First ionization energy
- silver (Ag): 731 kJ/mol
- cadmium (Cd): 868 kJ/mol
- indium (In): 558 kJ/mol
- tin (Sn): 709 kJ/mol
- antimony (Sb): 831 kJ/mol
- tellurium (Te): 869 kJ/mol